Ti6W5Al (Immm), -1.5% uniaxial strain along [100] by PBEsol+DMFT => linear specific heat coefficient γ 35.87 mJ/(mol K²)
tetragonal In₄PAs₃ (P4̄m2) by r2SCAN => frequency of the lowest Γ-point optical mode (negative values denote imaginary frequencies) 49.96 cm⁻¹, average linear thermal expansion coefficient at 300 K 5.361 ×10⁻⁶ K⁻¹, Grüneisen γ(300 K) 0.690, constant-pressure heat capacity (Cp) at 300 K 188.40 J/(mol K), S(298.15 K) 292.96 J/(mol K)
Ga (C2/c) by r2SCAN with the coupling to phonons (remark: relaxed again into space group Cmcm) => Sommerfeld coefficient γ (r2SCAN, SOC-corrected where applicable) 1.48 mJ/(mol K²); vs experiment: Sommerfeld coefficient = 1.53 mJ/(mol K²) (at a low temperature, from the heat capacity, on a sample frozen from supercooled liquid)
tetragonal ScNbSi (I4/mmm) by r2SCAN => energy above hull (E_hull) 27 meV atom⁻¹, E_coh per atom 5.71 eV per atom, density of states at the Fermi energy 0.76 per eV per atom, unrenormalised electronic heat capacity coefficient 5.40 mJ/(mol K²), density 4.97 g/cm^3
tetragonal KNi₂S₂ (I4/mmm) by PBEsol+DMFT at 600 K with a fixed double counting, paramagnetic => band gap of the paramagnetic state from DMFT 0.0 eV, mass renormalisation factor within DMFT 1.78, DMFT Sommerfeld coefficient per mole of formula units 25.3 mJ/(mol K²), highest DMFT-calculated instantaneous local moment along the quantization axis 1.08 Bohr magnetons, largest screened local moment along one axis from paramagnetic DMFT 0.33 Bohr magnetons; vs experiment: band gap = 0 eV (a metal, no gap), Sommerfeld coefficient = 68 mJ/(mol K²) (from 1.8 to 20 K, from the heat capacity, on a polycrystal)
tetragonal lanthanum oxytelluride (La2O2Te) (I4/mmm) by r2SCAN => Cv (T = 50 K) 37.5 J/(mol K), Cv (T = 100 K) 68.5 J/(mol K), Cv (T = 200 K) 99.0 J/(mol K), Cv (T = 298 K) 111.0 J/(mol K), Cv (T = 600 K) 121.0 J/(mol K), Cv (T = 1000 K) 123.5 J/(mol K)
monoclinic Au₈Sn₂Ge (C2/m) by r2SCAN => energy above hull (E_hull) 102 meV atom⁻¹, E_coh per atom 3.38 eV per atom, density of states at the Fermi energy 0.32 per eV per atom, unrenormalised electronic heat capacity coefficient 8.4 mJ/(mol K²), density 13.85 g/cm^3, formation energy with SOC 0.056 eV per atom
monoclinic Hf₂Zn₂Ga (C2/m) by r2SCAN => energy above hull (E_hull) 62 meV atom⁻¹, E_coh per atom 4.05 eV per atom, density of states at the Fermi energy 0.36 per eV per atom, unrenormalised electronic heat capacity coefficient 4.30 mJ/(mol K²), density 10.71 g/cm^3, formation energy with SOC -0.352 eV per atom
monoclinic GdSc₂Se₄ (P2/m) by r2SCAN+rVV10 => energy above hull (E_hull) 6 meV atom⁻¹, E_coh per atom 5.39 eV per atom, density of states at the Fermi energy 0.33 per eV per atom, unrenormalised electronic heat capacity coefficient 5.39 mJ/(mol K²), density 5.47 g/cm^3
monoclinic Ni₄AuN (C2/c) by r2SCAN => energy above hull (E_hull) 87 meV atom⁻¹, E_coh per atom 4.42 eV per atom, density of states at the Fermi energy 0.67 per eV per atom, unrenormalised electronic heat capacity coefficient 9.42 mJ/(mol K²), density 11.12 g/cm^3, formation energy with SOC 0.041 eV per atom
orthorhombic CoNi₂Zn (Cmmm) by r2SCAN => energy above hull (E_hull) 69 meV atom⁻¹, E_coh per atom 3.95 eV per atom, density of states at the Fermi energy 0.66 per eV per atom, unrenormalised electronic heat capacity coefficient 6.24 mJ/(mol K²), density 8.97 g/cm^3
tetragonal Sc₃MgRu₂ (P4/mmm) by r2SCAN => Cv (T = 50 K) 30.0 J/(mol K), Cv (T = 100 K) 87.0 J/(mol K), Cv (T = 200 K) 128.4 J/(mol K), Cv (T = 298 K) 139.2 J/(mol K), Cv (T = 600 K) 147.0 J/(mol K), Cv (T = 1000 K) 148.8 J/(mol K)
rhombohedral Mg₂Al₃CrS₈ (R3̄m) by r2SCAN => entropy of lattice vibrations at 50 K 13 J/(mol K), entropy of lattice vibrations at 100 K 66 J/(mol K), entropy of lattice vibrations at 200 K 203 J/(mol K), entropy of lattice vibrations at 298 K 315 J/(mol K), entropy of lattice vibrations at 600 K 540 J/(mol K), entropy of lattice vibrations at 1000 K 714 J/(mol K)
BeAl2TiO6 (Pnma) by r2SCAN, harmonic, at constant volume => C_v (r2SCAN, harmonic, T = 298 K) 158 J/(mol K)
rhombohedral silver titanium phosphate (AgTi2(PO4)3) (R3̄c) by r2SCAN => volume V at T = 300 K 12.96 Å3/atom, mass density at 300 K 3.48 g/cm^3, bulk modulus without zero-point or thermal effects 141 GPa, incompressibility at 0 K 138 GPa, incompressibility at 300 K 138 GPa, constant-pressure heat capacity at 300 K 299 J/(mol K)
NASICON-type TlTi₂(PO₄)₃ by r2SCAN => Cv (T = 50 K) 56 J/(mol K), Cv (T = 100 K) 126 J/(mol K), Cv (T = 200 K) 232 J/(mol K), Cv (T = 298 K) 297 J/(mol K), Cv (T = 600 K) 389 J/(mol K), Cv (T = 1000 K) 425 J/(mol K)
tetragonal TaFe₄Al₃ (P4/mmm) by PBEsol+DMFT => linear specific heat coefficient γ 47.192 mJ/(mol K²)
Sr3Ga3Al (C2/m) by r2SCAN => energy above hull (E_hull) 27 meV atom⁻¹, E_coh per atom 2.96 eV per atom, density of states at the Fermi energy 0.49 per eV per atom, unrenormalised electronic heat capacity coefficient 8.12 mJ/(mol K²), density 4.23 g/cm^3
orthorhombic RbCuScS₃ (Cmcm) by r2SCAN => energy above hull (E_hull) 29 meV atom⁻¹, E_coh per atom 4.33 eV per atom, density of states at the Fermi energy 0.50 per eV per atom, unrenormalised electronic heat capacity coefficient 7.08 mJ/(mol K²), density 3.50 g/cm^3
tetragonal Mn₈B₃C (P422) by PBEsol+DMFT => linear specific heat coefficient γ 38.50 mJ/(mol K²)
orthorhombic Cu₂SnTe₃ (Imm2) by r2SCAN, harmonic, at constant volume => C_v (r2SCAN, harmonic, T = 298 K) 145.2 J/(mol K)
perovskite CaRhO3 (Pnma) by r2SCAN => energy above hull (E_hull) 25 meV atom⁻¹, E_coh per atom 5.10 eV per atom, density of states at the Fermi energy 0.35 per eV per atom, unrenormalised electronic heat capacity coefficient 4.10 mJ/(mol K²), density 5.63 g/cm^3
fcc platinum (Pt) by PET-OMAD-S (machine-learned potential) => average linear thermal expansion coefficient at 300 K 9.466 ×10⁻⁶ K⁻¹, Grüneisen γ(300 K) 2.796, constant-pressure heat capacity (Cp) at 300 K 24.75 J/(mol K), S(298.15 K) 40.45 J/(mol K); vs experiment: linear thermal expansion coefficient = 8.82 10⁻⁶/K (fcc), Grüneisen parameter = 2.63 (at normal volume (V/V0 = 1)), heat capacity = 25.9 J/(mol K) (historical 1819 measurement), standard entropy = 41.63 J/(mol K) (298.15 K)
hexagonal Hf₂GeN (P6₃/mmc) by r2SCAN, harmonic, at constant volume => C_v (r2SCAN, harmonic, T = 298 K) 87.6 J/(mol K)